Computed values

HSE06 gives scheelite-type YVO4 a calculated lowest direct band-gap energy E_dir of 4.535 eV. Experiment gives YVO4 (I41/amd) an optical gap of 4.0 eV (absorption edge, approximate).
B3LYP predicts that PtO2 (space group P6_3mc) ((0001) plane strained biaxially by -1%) has a calculated lowest direct band-gap energy E_dir of 3.839 eV.
HSE06 gives BaGeO3 (space group R-3) ((11-20) plane strained biaxially by +1%) a calculated lowest direct band-gap energy E_dir of 5.288 eV.
PBE0@PBE gives NaBa2O6Br (space group Fm-3m) (on the lattice of NaBa2O6I) a calculated lowest direct band-gap energy E_dir of 3.246 eV.
LC-ωPBE gives SiBiSe3 (space group P-31m) a calculated lowest direct band-gap energy E_dir of 5.603 eV.
HLE17 gives PbClI (space group Pnma) a calculated lowest direct band-gap energy E_dir of 3.439 eV.
HSE06+D3(BJ) gives 4H-SnS2 (space group P63mc) a calculated lowest direct band-gap energy E_dir of 2.410 eV. In the lab, SnS2 (P-3m1) shows a smallest direct gap of 2.88 eV (optical measurement).
HSE06 predicts that Ca4AsSbO (space group I4mm) has a calculated lowest direct band-gap energy E_dir of 2.049 eV.